Calculated properties

r²SCAN+U gives K₂NaCo(NO₂)₆ (Fm-3) a vibrational entropy (50 K) of 44 J/(mol K), a vibrational entropy (100 K) of 152 J/(mol K), a vibrational entropy (200 K) of 334 J/(mol K), a vibrational entropy (298 K) of 471 J/(mol K), a vibrational entropy (600 K) of 761 J/(mol K) and a vibrational entropy (1000 K) of 1012 J/(mol K). r2SCAN gives CaAlGeF (P4/nmm) a vibrational entropy (50 K) of 8.0 J/(mol K), a vibrational entropy (100 K) of 31.2 J/(mol K), a vibrational entropy (200 K) of 77.6 J/(mol K), a vibrational entropy (298 K) of 112.0 J/(mol K), a vibrational entropy (600 K) of 178.0 J/(mol K) and a vibrational entropy (1000 K) of 228.4 J/(mol K). r2SCAN predicts that YIr2Si2 (P4/nmm) has a vibrational entropy (50 K) of 15.5 J/(mol K), a vibrational entropy (100 K) of 49.5 J/(mol K), a vibrational entropy (200 K) of 108.5 J/(mol K), a vibrational entropy (298 K) of 151.0 J/(mol K), a vibrational entropy (600 K) of 233.5 J/(mol K) and a vibrational entropy (1000 K) of 296.5 J/(mol K). r²SCAN+rVV10 gives C₄H₆CdO₂S₄ (C2/c) a vibrational entropy (50 K) of 39 J/(mol K), a vibrational entropy (100 K) of 104 J/(mol K), a vibrational entropy (200 K) of 209 J/(mol K), a vibrational entropy (298 K) of 291 J/(mol K), a vibrational entropy (600 K) of 471 J/(mol K) and a vibrational entropy (1000 K) of 638 J/(mol K). r²SCAN+U gives BaMn(SO₄)₂ (R-3) a vibrational entropy (50 K) of 22 J/(mol K), a vibrational entropy (100 K) of 74 J/(mol K), a vibrational entropy (200 K) of 167 J/(mol K), a vibrational entropy (298 K) of 239 J/(mol K), a vibrational entropy (600 K) of 401 J/(mol K) and a vibrational entropy (1000 K) of 539 J/(mol K). r²SCAN+U predicts that La₃CoO₆ (Cmc2₁) has a vibrational entropy (50 K) of 19 J/(mol K), a vibrational entropy (100 K) of 67 J/(mol K), a vibrational entropy (200 K) of 165 J/(mol K), a vibrational entropy (298 K) of 242 J/(mol K), a vibrational entropy (600 K) of 400 J/(mol K) and a vibrational entropy (1000 K) of 524 J/(mol K). r²SCAN+rVV10 predicts that Cs4Ga2Se5 (P-1) has a vibrational entropy (50 K) of 124 J/(mol K), a vibrational entropy (100 K) of 255 J/(mol K), a vibrational entropy (200 K) of 421 J/(mol K), a vibrational entropy (298 K) of 526 J/(mol K), a vibrational entropy (600 K) of 714 J/(mol K) and a vibrational entropy (1000 K) of 854 J/(mol K). r2SCAN predicts that CsBC₃BrF₉ (P2₁3) has a vibrational entropy (50 K) of 84 J/(mol K), a vibrational entropy (100 K) of 168 J/(mol K), a vibrational entropy (200 K) of 288 J/(mol K), a vibrational entropy (298 K) of 378 J/(mol K), a vibrational entropy (600 K) of 578 J/(mol K) and a vibrational entropy (1000 K) of 750 J/(mol K). r2SCAN predicts that SrZrO3 (Pnma) has a vibrational entropy (50 K) of 8.0 J/(mol K), a vibrational entropy (100 K) of 30.5 J/(mol K), a vibrational entropy (200 K) of 77.0 J/(mol K), a vibrational entropy (298 K) of 115.0 J/(mol K), a vibrational entropy (600 K) of 193.0 J/(mol K) and a vibrational entropy (1000 K) of 254.5 J/(mol K). Measurements on it find a standard entropy of 120 J/(mol K) (orthorhombic perovskite, powder, 298 K, low-temperature heat capacity calorimetry). r²SCAN+rVV10 predicts that BiB₄O₆(OH)₃ (P-1) has a vibrational entropy (50 K) of 22 J/(mol K), a vibrational entropy (100 K) of 65 J/(mol K), a vibrational entropy (200 K) of 148 J/(mol K), a vibrational entropy (298 K) of 223 J/(mol K), a vibrational entropy (600 K) of 410 J/(mol K) and a vibrational entropy (1000 K) of 585 J/(mol K). r2SCAN predicts that Pb₃O(OH)₂I₂ (C2/m) has a vibrational entropy (50 K) of 86 J/(mol K), a vibrational entropy (100 K) of 168 J/(mol K), a vibrational entropy (200 K) of 282 J/(mol K), a vibrational entropy (298 K) of 360 J/(mol K), a vibrational entropy (600 K) of 512 J/(mol K) and a vibrational entropy (1000 K) of 629 J/(mol K). r2SCAN predicts that zeta-dimanganese nitride (Mn2N) has a vibrational entropy (50 K) of 3.3 J/(mol K), a vibrational entropy (100 K) of 16.8 J/(mol K), a vibrational entropy (200 K) of 45.9 J/(mol K), a vibrational entropy (298 K) of 69.6 J/(mol K), a vibrational entropy (600 K) of 117.0 J/(mol K) and a vibrational entropy (1000 K) of 154.2 J/(mol K). r2SCAN predicts that ordered Ga₀.₅Al₀.₅O (R-3m) has a vibrational entropy (50 K) of 1.8 J/(mol K), a vibrational entropy (100 K) of 7.4 J/(mol K), a vibrational entropy (200 K) of 20.4 J/(mol K), a vibrational entropy (298 K) of 33.0 J/(mol K), a vibrational entropy (600 K) of 61.8 J/(mol K) and a vibrational entropy (1000 K) of 85.8 J/(mol K). r2SCAN predicts that Au₄SnP₁₀ (R3m) has a vibrational entropy (50 K) of 76 J/(mol K), a vibrational entropy (100 K) of 174 J/(mol K), a vibrational entropy (200 K) of 334 J/(mol K), a vibrational entropy (298 K) of 456 J/(mol K), a vibrational entropy (600 K) of 698 J/(mol K) and a vibrational entropy (1000 K) of 884 J/(mol K). r²SCAN+rVV10 predicts that Na₃GdBr₆ (P2₁/c) has a vibrational entropy (50 K) of 96 J/(mol K), a vibrational entropy (100 K) of 214 J/(mol K), a vibrational entropy (200 K) of 368 J/(mol K), a vibrational entropy (298 K) of 464 J/(mol K), a vibrational entropy (600 K) of 636 J/(mol K) and a vibrational entropy (1000 K) of 763 J/(mol K). r2SCAN gives BaFe₂OS₂ (Pmmn) a vibrational entropy (50 K) of 19.8 J/(mol K), a vibrational entropy (100 K) of 60.0 J/(mol K), a vibrational entropy (200 K) of 129.6 J/(mol K), a vibrational entropy (298 K) of 180.6 J/(mol K), a vibrational entropy (600 K) of 279.0 J/(mol K) and a vibrational entropy (1000 K) of 354.0 J/(mol K). r²SCAN+rVV10 gives Sn₃Se₂S₂ (C2/m) a vibrational entropy (50 K) of 44.8 J/(mol K), a vibrational entropy (100 K) of 107.8 J/(mol K), a vibrational entropy (200 K) of 204.4 J/(mol K), a vibrational entropy (298 K) of 268.8 J/(mol K), a vibrational entropy (600 K) of 387.8 J/(mol K) and a vibrational entropy (1000 K) of 476.0 J/(mol K). r²SCAN+U predicts that cobalt(II) pyroarsenate (Co2As2O7) (Cm) has a vibrational entropy (50 K) of 19 J/(mol K), a vibrational entropy (100 K) of 63 J/(mol K), a vibrational entropy (200 K) of 151 J/(mol K), a vibrational entropy (298 K) of 224 J/(mol K), a vibrational entropy (600 K) of 384 J/(mol K) and a vibrational entropy (1000 K) of 516 J/(mol K). r²SCAN+rVV10 gives Y₄Sb₃ (I-43d) a vibrational entropy (50 K) of 37.1 J/(mol K), a vibrational entropy (100 K) of 112.0 J/(mol K), a vibrational entropy (200 K) of 217.0 J/(mol K), a vibrational entropy (298 K) of 283.5 J/(mol K), a vibrational entropy (600 K) of 403.9 J/(mol K) and a vibrational entropy (1000 K) of 492.1 J/(mol K). r²SCAN+U gives LiMn₄O₈ (P2₁2₁2₁) a vibrational entropy (50 K) of 6 J/(mol K), a vibrational entropy (100 K) of 29 J/(mol K), a vibrational entropy (200 K) of 101 J/(mol K), a vibrational entropy (298 K) of 179 J/(mol K), a vibrational entropy (600 K) of 367 J/(mol K) and a vibrational entropy (1000 K) of 523 J/(mol K). r2SCAN gives Pb₃Mg₃(TeO₆)(PO₄)₂ (P321) a vibrational entropy (50 K) of 78 J/(mol K), a vibrational entropy (100 K) of 186 J/(mol K), a vibrational entropy (200 K) of 370 J/(mol K), a vibrational entropy (298 K) of 518 J/(mol K), a vibrational entropy (600 K) of 846 J/(mol K) and a vibrational entropy (1000 K) of 1118 J/(mol K). r2SCAN predicts that Sc3AlO6 (Cmc21) has a vibrational entropy (50 K) of 4 J/(mol K), a vibrational entropy (100 K) of 25 J/(mol K), a vibrational entropy (200 K) of 90 J/(mol K), a vibrational entropy (298 K) of 153 J/(mol K), a vibrational entropy (600 K) of 299 J/(mol K) and a vibrational entropy (1000 K) of 419 J/(mol K). r2SCAN gives PtCrSnO₆ (P4₂nm) a vibrational entropy (50 K) of 6.3 J/(mol K), a vibrational entropy (100 K) of 28.8 J/(mol K), a vibrational entropy (200 K) of 89.1 J/(mol K), a vibrational entropy (298 K) of 146.7 J/(mol K), a vibrational entropy (600 K) of 276.3 J/(mol K) and a vibrational entropy (1000 K) of 385.2 J/(mol K). r2SCAN predicts that BiTa₇O₁₉ (P-6c2) has a vibrational entropy (50 K) of 54 J/(mol K), a vibrational entropy (100 K) of 157 J/(mol K), a vibrational entropy (200 K) of 373 J/(mol K), a vibrational entropy (298 K) of 554 J/(mol K), a vibrational entropy (600 K) of 953 J/(mol K) and a vibrational entropy (1000 K) of 1280 J/(mol K). r2SCAN gives CsSbO(OH)₄ (P-1) a vibrational entropy (50 K) of 29 J/(mol K), a vibrational entropy (100 K) of 68 J/(mol K), a vibrational entropy (200 K) of 138 J/(mol K), a vibrational entropy (298 K) of 196 J/(mol K), a vibrational entropy (600 K) of 328 J/(mol K) and a vibrational entropy (1000 K) of 441 J/(mol K). r2SCAN predicts that PbZrO₄ (I4₁md) has a vibrational entropy (50 K) of 10.2 J/(mol K), a vibrational entropy (100 K) of 35.4 J/(mol K), a vibrational entropy (200 K) of 87.6 J/(mol K), a vibrational entropy (298 K) of 131.4 J/(mol K), a vibrational entropy (600 K) of 223.8 J/(mol K) and a vibrational entropy (1000 K) of 297.6 J/(mol K). r2SCAN gives AgZnAsO4 (I-4) a vibrational entropy (50 K) of 30.8 J/(mol K), a vibrational entropy (100 K) of 70.0 J/(mol K), a vibrational entropy (200 K) of 134.4 J/(mol K), a vibrational entropy (298 K) of 183.4 J/(mol K), a vibrational entropy (600 K) of 288.4 J/(mol K) and a vibrational entropy (1000 K) of 372.4 J/(mol K). r²SCAN+U predicts that CrTiAsO6 (P-31c) has a vibrational entropy (50 K) of 2.7 J/(mol K), a vibrational entropy (100 K) of 18.9 J/(mol K), a vibrational entropy (200 K) of 71.1 J/(mol K), a vibrational entropy (298 K) of 125.1 J/(mol K), a vibrational entropy (600 K) of 252.9 J/(mol K) and a vibrational entropy (1000 K) of 360.9 J/(mol K). r2SCAN gives ordered ZnSn₀.₅Si₀.₅N₂ (I-4) a vibrational entropy (50 K) of 3.6 J/(mol K), a vibrational entropy (100 K) of 16.0 J/(mol K), a vibrational entropy (200 K) of 43.2 J/(mol K), a vibrational entropy (298 K) of 67.6 J/(mol K), a vibrational entropy (600 K) of 124.0 J/(mol K) and a vibrational entropy (1000 K) of 171.2 J/(mol K). r2SCAN predicts that Li₄NpO₅ (I4/m) has a vibrational entropy (50 K) of 8 J/(mol K), a vibrational entropy (100 K) of 37 J/(mol K), a vibrational entropy (200 K) of 116 J/(mol K), a vibrational entropy (298 K) of 187 J/(mol K), a vibrational entropy (600 K) of 340 J/(mol K) and a vibrational entropy (1000 K) of 462 J/(mol K). r2SCAN gives Ba₂ZnGe₂O₇ (P-42₁m) a vibrational entropy (50 K) of 29 J/(mol K), a vibrational entropy (100 K) of 91 J/(mol K), a vibrational entropy (200 K) of 200 J/(mol K), a vibrational entropy (298 K) of 287 J/(mol K), a vibrational entropy (600 K) of 468 J/(mol K) and a vibrational entropy (1000 K) of 614 J/(mol K). r2SCAN predicts that Ga4AsP3 (P-43m) has a vibrational entropy (50 K) of 18.4 J/(mol K), a vibrational entropy (100 K) of 63.2 J/(mol K), a vibrational entropy (200 K) of 150.4 J/(mol K), a vibrational entropy (298 K) of 216.8 J/(mol K), a vibrational entropy (600 K) of 348.0 J/(mol K) and a vibrational entropy (1000 K) of 447.2 J/(mol K).